MnPd (P4/mmm) (+2% biaxial strain in the (001) plane) was studied in EV93 (remark: not the ground state), where its DOS within ~0.2 eV of EF equals 0.426 states/eV per atom, its average band velocity magnitude at EF equals 6.176 10⁵ m/s, its DOS spin polarization near EF equals -38.34 % and its largest on-site spin moment equals 3.969 Bohr magnetons. In the lab, unstrained MnPd (CuAuI type, P4/mmm) shows an ordered moment of 4.4 μB (for Mn, 298 K, neutron diffraction).
Within HSE06, MgCuO2 (Cmme) (-3% uniaxial strain along [010]) is found to have a DOS within ~0.2 eV of EF of 0.124 states/eV per atom, a strain energy per atom of 7.843 meV/atom and a stress along the uniaxial loading direction (positive for tension) of -9.468 GPa.
Zr3Se2 (I4/mmm) (at 1.5 GPa) was studied in LDA, where its DOS within ~0.2 eV of EF equals 0.461 states/eV per atom.
LaMg (Cmcm) (on the lattice of LaIn) was studied in HSE06, where its DOS within ~0.2 eV of EF equals 1.595 states/eV per atom and its average band velocity magnitude at EF equals 2.629 10⁵ m/s.
cubic BaFeO3 (Pm-3m) (at 1.5 GPa) was studied in rSCAN, where its DOS within ~0.2 eV of EF equals 0.139 states/eV per atom, its DOS spin polarization near EF equals 57.31 % and its largest on-site spin moment equals 3.427 Bohr magnetons.
Within HSE06, In2Au3As5 (R3m) is found to have a DOS within ~0.2 eV of EF of 0.454 states/eV per atom.
Within LDA, Ga2B2As3Sb (P3m1) (-1% biaxial strain in the (10-10) plane) is found to have a DOS within ~0.2 eV of EF of 0.163 states/eV per atom.
hcp rhodium (P6_3/mmc) was studied in SCAN+rVV10, where its DOS within ~0.2 eV of EF equals 1.544 states/eV per atom.
Within r²SCAN, hR24-tungsten triboride is found to have a DOS within ~0.2 eV of EF of 0.093 states/eV per atom.
Sn2GeSi2 (R-3m) (+0.8% biaxial strain in the (0001) plane) was studied in mBEEF, where its DOS within ~0.2 eV of EF equals 0.069 states/eV per atom.
Within HSE06, HfIr (P4/mmm) is found to have a DOS within ~0.2 eV of EF of 0.550 states/eV per atom and an average band velocity magnitude at EF of 5.995 10⁵ m/s.
Within PBEsol, MgHf3P4 (Pm-3m) is found to have a DOS within ~0.2 eV of EF of 0.275 states/eV per atom.
Within r²SCAN, YAgPb (P6_3/mmc) is found to have a DOS within ~0.2 eV of EF of 0.368 states/eV per atom.
Within r²SCAN, Y3SiN (Cmcm) (-1% biaxial strain in the (001) plane) is found to have a DOS within ~0.2 eV of EF of 0.817 states/eV per atom, a strain energy per atom of 2.328 meV/atom and a direction-averaged in-plane stress σip (positive for tension) of -1.734 GPa.
Within HSEsol, La4RhZn3 (Pmm2) is found to have a DOS within ~0.2 eV of EF of 0.688 states/eV per atom.
Within revTPSS, BaRuPF (P4/nmm) is found to have a DOS within ~0.2 eV of EF of 0.278 states/eV per atom.
Within PBEsol, TaIrRhNi (Pmmm) (on the lattice of HfIrRhNi) is found to have a DOS within ~0.2 eV of EF of 0.829 states/eV per atom, an average band velocity magnitude at EF of 2.769 10⁵ m/s, a largest on-site spin moment of 0.000 Bohr magnetons, a direction-averaged Drude plasma frequency of 4.178 eV and a product of resistivity and electron mean free path, averaged over directions of 10.15 10⁻¹⁶ Ω m².
Within PBEsol, Y6GaSb2 (P-62m) is found to have a DOS within ~0.2 eV of EF of 1.689 states/eV per atom, a Hill-averaged shear modulus GH of 33.56 GPa, a modulus of elasticity (Hill average) of 85.72 GPa, an elastic stiffness c11 of 110.3 GPa, an elastic stiffness c12 of 50.19 GPa and an elastic stiffness c13 of 43.49 GPa.
PbSnGePAs (P1) (on the lattice of CdSnGePAs) was studied in PBEsol, where its DOS within ~0.2 eV of EF equals 0.382 states/eV per atom.
Within rVV10, a sheet of Ta3CSe3 (R-3) (1 layer) (remark: doubtful: the average over energy may be far from the value at the Fermi level itself, and can even change the other way) is found to have a DOS within ~0.2 eV of EF of 0.430 states/eV per atom.
Cr3Al (Fm-3m) (on the lattice of Co3Al) was studied in WC (remark: doubtful), where its DOS within ~0.2 eV of EF equals 0.696 states/eV per atom, its average band velocity magnitude at EF equals 1.952 10⁵ m/s, its DOS spin polarization near EF equals -23.07 % and its largest on-site spin moment equals 1.780 Bohr magnetons.
Within LDA, MgLa3Y2 (P4/mmm) is found to have a DOS within ~0.2 eV of EF of 1.419 states/eV per atom.
tantalum disulfide (TaS2) (R-3m) (-2.4% uniaxial strain along [1-100]) was studied in LDA, where its DOS within ~0.2 eV of EF equals 0.455 states/eV per atom, its average band velocity magnitude at EF equals 5.666 10⁵ m/s, its strain energy per atom equals 6.152 meV/atom and its stress along the uniaxial loading direction (positive for tension) equals -4.384 GPa.
PdGeSe4 (P2/m) (+3% biaxial strain in the (100) plane, other dimensions held) was studied in LDA, where its DOS within ~0.2 eV of EF equals 0.240 states/eV per atom.
Sr2AuCu (Amm2) was studied in LDA, where its DOS within ~0.2 eV of EF equals 0.549 states/eV per atom and its average band velocity magnitude at EF equals 5.091 10⁵ m/s.
Hf6Ga2B (P4/mmm) was studied in vdW-DF-cx, where its DOS within ~0.2 eV of EF equals 0.665 states/eV per atom.
Within r²SCAN, the (11-20) facet of SrPdAs (P6_3/mmc) (4.2 Å film) is found to have a DOS within ~0.2 eV of EF of 1.087 states/eV per atom.
Within v2-sregTM, Cu3Au-type CrPt3 (+2.25% biaxial strain in the (110) plane, other dimensions held) is found to have a DOS within ~0.2 eV of EF of 1.295 states/eV per atom, an average band velocity magnitude at EF of 2.742 10⁵ m/s, a DOS spin polarization near EF of 50.83 % and a largest on-site spin moment of 2.935 Bohr magnetons. In the lab, unstrained CrPt3 (Pm-3m) shows an ordered moment of 2.88 μB (for Cr, polarized neutron diffraction).
Within WC, niobium (Nb) (Fddd) (at 9 GPa) is found to have a DOS within ~0.2 eV of EF of 1.043 states/eV per atom and an average band velocity magnitude at EF of 5.959 10⁵ m/s.
Within r²SCAN, the (001) surface of MgIr2O6 (P42/mnm) (9.3 Å film) is found to have a DOS within ~0.2 eV of EF of 0.667 states/eV per atom.
Within vdW-DF3-opt2, In2AlP3 (P-3m1) (-3% biaxial strain in the (0001) plane, other dimensions held) is found to have a DOS within ~0.2 eV of EF of 0.472 states/eV per atom, a strain energy per atom of 22.62 meV/atom and a direction-averaged in-plane stress σip (positive for tension) of -6.624 GPa.
Within LDA, Sc4Au3In (R-3m) is found to have a DOS within ~0.2 eV of EF of 0.809 states/eV per atom.